Calculated properties

1. YScInN3 [I4mm]: PET-MAD-S 1.6 (machine-learned potential) cell volume per atom 13.0 Å^3/atom
2. Sr2OI2 [Ibam]: r2SCAN+rVV10 cell volume per atom 31.3 Å^3/atom [observed: volume 31.09 Å³/atom (173 K, diffraction)]
3. Cd$_{2}$AsCl$_{2}$ [C2/m, monoclinic]: r2SCAN+rVV10 cell volume per atom 25.5 Å^3/atom [observed: Cd2AsCl2 (P21/c): volume 25.63 Å³/atom (diffraction)]
4. C5H4O2S2 [P-1]: r2SCAN+D4 cell volume per atom 12.3 Å^3/atom